Computed values

PdY4Ge8 (Pmm2)
functional: r²SCAN
electrons per atom (filled shells, Y 4d): 2.1
band centre from the Fermi level (filled shells, Y 4d): -2.46 eV
electrons per atom (filled shells, Pd 4d): 9.2
band centre from the Fermi level (filled shells, Pd 4d): -3.96 eV
electrons per atom (filled shells, Ge 4s): 1.4
band centre from the Fermi level (filled shells, Ge 4s): -8.37 eV

Cl (I4/m)
functional: r²SCAN+D3(BJ)
remark: doubtful: two programs disagree under rVV10
lowest optical phonon at the zone centre (negative if imaginary): -31.74 cm⁻¹

InEuI3 (Cmcm)
functional: r²SCAN+rVV10
other spins edge below the valence band top: 1.94 eV
other spins edge above the conduction band bottom: 0.25 eV

α-quartz SiO2 (P3221), Mg on Si's site next to interstitial Na
functional: PBE0
remark: the host may rearrange around Mg_Si–Na_i(+1)
transition level above valence band (+1/0): 2.18 eV

CSi3 (P-3m1)
functional: PET-OMAD-S (machine-learned potential)
lowest optical phonon at the zone centre (negative if imaginary): 98.51 cm⁻¹

Nb4Ta2Al (C2/m)
functional: GGA-PBEsol
density of states within about 0.2 eV of the Fermi level: 1.034 states/eV per atom

Ca3YTe4 (Cmmm)
functional: Eliashberg theory (on r²SCAN's linear response, with PBEsol's spin-orbit correction)
Sommerfeld coefficient γ in r2SCAN, with any correction for spin-orbit coupling: 6.50 mJ/(mol K²)
superconducting temperature by anisotropic Eliashberg theory in r2SCAN, with any correction for spin-orbit coupling: 0.0 K
electron-phonon coupling λ: 0.19
superconducting temperature by isotropic Eliashberg theory: 0.0 K
product of λ and the phonons' mean square energy in r2SCAN, with any correction for spin-orbit coupling: 46 meV²
logarithmic mean energy of the phonons that couple in r2SCAN, with any correction for spin-orbit coupling: 13.6 meV

Al2CuIr2CoZr2 (P-4m2)
functional: r²SCAN
field gradient Vzz (Al): -0.17 ×10²¹ V/m²
field gradient's asymmetry (Al): 0.65
quadrupole coupling size (Al): 0.599 MHz
highest NQR line (Al): 0.168 MHz

stannite CdCu2GeTe4, Te 3d core level, reference: NiTe2, in space group 164
functional: r²SCAN
binding energy from the valence band top: 572.92 eV
binding energy shift: 0.30 eV
initial state part of the shift: -0.39 eV
screening part of the shift: 0.69 eV

3R-MoSe2, under uniaxial strain of +1% in the [1-100] direction
functional: HSE06+D3
lattice constant c: 19.57 Å
density: 6.945 g/cm³
mean distance to the nearest neighbour: 2.506 Å
shortest distance from Mo to its first shell of neighbours: 2.505 Å
longest distance from Mo to its first shell of neighbours: 2.514 Å
mean transverse strain: -0.242 %
experiment: unstrained MoSe2 (3-layer polytype, R3m): a = 3.292, c = 19.392 Å (powder); unstrained MoSe2 (hexagonal, P63/mmc): density 6.9 g/cm³ (298 K)

YInAs2O8 (I-4m2)
functional: r²SCAN
mean phonon frequency (Y): 207 cm-1
mean phonon frequency (In): 148 cm-1
mean phonon frequency (As): 336 cm-1
mean phonon frequency (O): 458 cm-1

Cd2Hg2Ba3As4 (P-3m1)
functional: MACE-MPA-0 (machine-learned potential)
formation energy: -0.64 eV/atom

HfZr3CN3 (P4mm)
functional: GGA-PBEsol
lowest optical phonon at the zone centre (negative if imaginary): 124.4 cm⁻¹
resistivity from phonons at 300 K (in the basal plane): 14.27 μΩ cm
resistivity from phonons at 300 K (along c): 16.77 μΩ cm
electron-phonon coupling constant λ: 0.606
electrons' mean free path at 300 K: 6.227 nm

InCu2Gd2 (P4/mbm)
functional: r²SCAN
formation energy: -0.39 eV/atom

Ca2In4S5O3 (Cm)
functional: SevenNet-0+D3(BJ) (machine-learned potential)
volume: 19.3 Å³/atom

PdSeO4 (C2/c), substitutional carbon on the oxygen site, 8f position, fractional coordinates 0.02, 0.23, 0.08, with the compound's decomposition products as reservoirs
functional: r²SCAN with HSE06 band edges
formation energy with Fermi level in mid gap: 5.35 eV